DFT results

* beta-Ga2O3: DFT-PBE bulk elastic modulus 156 GPa [measured: bulk modulus = 182.6 GPa (single crystal, resonant ultrasound spectroscopy)]
* orthorhombic CoNiGeSi [Pmn2_1]: PET-OMat-S (machine-learned potential) bulk elastic modulus 161 GPa
* AgCu2In4 [R-3m]: DFT-PBEsol bulk elastic modulus 75 GPa
* monoclinic CaAu2Sn2 [C2/m]: DFT-PBEsol bulk elastic modulus 72 GPa
* La2Cu4Ge3As [P4mm]: DFT (r2SCAN) bulk elastic modulus 101 GPa
* Ba3Fe2O6 [P21/c]: r²SCAN+U bulk elastic modulus 46 GPa
* alpha-Al4SiC4: DFT (r2SCAN) bulk elastic modulus 180 GPa [measured: bulk modulus = 182 GPa (powder, 295 K, energy-dispersive synchrotron X-ray diffraction to 6 GPa)]
* Lu2O3 [Ia-3]: optB86b-vdW bulk elastic modulus 157 GPa [measured: bulk modulus = 161 GPa (powder, sonic resonance)]
* Ir2Si3 [P-3m1]: HSEsol bulk elastic modulus 242 GPa
* tetragonal HgCdS2 [I-42d]: r²SCAN+rVV10 bulk elastic modulus 62 GPa
* YRh4B4 [P42/nmc]: DFT (r2SCAN) bulk elastic modulus 243 GPa
* hexagonal Ba2Ge5Si3O18 [P-6]: DFT (r2SCAN) bulk elastic modulus 125 GPa
* rhombohedral ZrH2Te [R3m]: DFT (r2SCAN) bulk elastic modulus 89 GPa
* B2 SrO: DFT (r2SCAN) bulk elastic modulus 102 GPa [measured: SrO (Fm-3m): bulk modulus = 91 GPa (powder, high-pressure X-ray diffraction)]
* tetragonal LaMgSi [P4/nmm]: DFT (r2SCAN) bulk elastic modulus 62 GPa
* monoclinic RbCuCl3 [C2/c]: DFT (r2SCAN) bulk elastic modulus 16 GPa